First-principles data

When ZnCd₅O₆ (C2/m) is calculated with r²SCAN, the heat of formation is -1.28 eV atom⁻¹.
When In13Sn3 (Amm2) is calculated with r²SCAN, the heat of formation is 0.04 eV atom⁻¹.
We ran HSE on Rb₂IBrF₂ (Cmcm) and found that its heat of formation is -1.88 eV atom⁻¹.
When Pt₃RuY₄ (P4/mmm) is calculated with HSE (remark: doubtful: it includes the strain energy of another functional's geometry), the heat of formation is -1.14 eV atom⁻¹.
When Pt₂ZrSc (Amm2) is calculated with r²SCAN, the heat of formation is -1.24 eV atom⁻¹.
We ran WC on ordered Sc₀.₅In₀.₅N (R3̄m) (remark: doubtful: it includes the strain energy of another functional's geometry) and found that its heat of formation is -1.15 eV atom⁻¹.
We ran r2SCAN+rVV10 on BiAu₂Sr₂Sb (P6̄m2) and found that its heat of formation is -0.91 eV atom⁻¹.
We ran vdW-DF-cx on ordered In₀.₅Al₀.₅S (Pnma) (remark: doubtful: it includes the strain energy of another functional's geometry) and found that its heat of formation is -0.89 eV atom⁻¹.
We ran PET-MAD-S 1.6 (machine-learned potential) on ordered Mg₀.₇₅Zn₀.₂₅S₀.₅Te₀.₅ (Pmm2) and found that its heat of formation is -1.18 eV atom⁻¹.
We ran rVV10 on Nd₁₀OSe₁₄ (I4₁/acd) and found that its heat of formation is -2.00 eV atom⁻¹.
When ordered Mg₀.₄Zn₀.₆S₀.₂Se₀.₈ (R3m) is calculated with LDA (remark: doubtful: it includes the strain energy of another functional's geometry), the heat of formation is -0.88 eV atom⁻¹.
When MnSrO₃ (R3̄c) (spins ferromagnetic) is calculated with GGA-PBEsol, the heat of formation is -2.34 eV atom⁻¹.
When LaCoPdSb2 (P4/nmm) is calculated with r²SCAN, the heat of formation is -0.77 eV atom⁻¹.
When CoSb₂O₆ (P3̄1m) is calculated with r2SCAN+U, the heat of formation is -1.55 eV atom⁻¹.
We ran r²SCAN on In₃Sc₄N₇ (R3) and found that its heat of formation is -1.19 eV atom⁻¹.
When SnSm₄S₂ (Cmcm) is calculated with r²SCAN, the heat of formation is -1.63 eV atom⁻¹.
We ran r²SCAN on Ga₂Mg₃La (C2/m) and found that its heat of formation is -0.41 eV atom⁻¹.
We ran r2SCANh on cerussite (PbCO₃) (Pnma) and found that its heat of formation is -1.49 eV atom⁻¹. When it is measured, the formation enthalpy is -699.1 kJ/mol (orthorhombic, 298 K).
We ran HSE06+D3 on defect chalcopyrite ZnGa2S4 (I-4) and found that its heat of formation is -0.89 eV atom⁻¹.
When Ti₂CuTe₄ (Fd3̄m) is calculated with r2SCAN+rVV10, the heat of formation is -0.67 eV atom⁻¹.
We ran r²SCAN on Au₂RhY₈ (C2/m) and found that its heat of formation is -0.52 eV atom⁻¹.
When PbSnAuSr (Amm2) (1 + 1 superlattice) is calculated with r²SCAN, the heat of formation is -0.54 eV atom⁻¹.
We ran SevenNet-0 (machine-learned potential) on CuNiLa₂ (Fm3̄m) and found that its heat of formation is -0.21 eV atom⁻¹.
We ran r²SCAN on Pt₃NiB₂ (C2/m) and found that its heat of formation is -0.28 eV atom⁻¹.
We ran PET-MAD (a learned potential that was trained on r2SCAN), at its own relaxed structure and not DFT's on RuGa2 (Fddd) and found that its heat of formation is -0.45 eV atom⁻¹. In the lab, RuGa2 (Fddd) shows a formation enthalpy of -123 kJ/mol (powder, high-temperature direct synthesis calorimetry).
When Cs₂N₃Br (I4/mmm) is calculated with r2SCAN+rVV10, the heat of formation is -0.85 eV atom⁻¹.
We ran LDA on SnCdP₂ chalcopyrite and found that its heat of formation is -0.09 eV atom⁻¹. In experiments on it, the formation enthalpy is -89.8 kJ/mol.
We ran WC on BaPdAgGa (R3m) and found that its heat of formation is -0.49 eV atom⁻¹.
We ran r²SCAN on Ru₃WN₄ (P3m1) and found that its heat of formation is 0.24 eV atom⁻¹.
When TbSCl (P2₁/c) is calculated with r2SCAN+rVV10, the heat of formation is -2.57 eV atom⁻¹.
We ran r²SCAN on Sc₄GeSe₂O (P2/m) and found that its heat of formation is -1.81 eV atom⁻¹.
When Sc₂YTl₃Te₆ (C2/m) is calculated with r2SCAN+rVV10, the heat of formation is -1.13 eV atom⁻¹.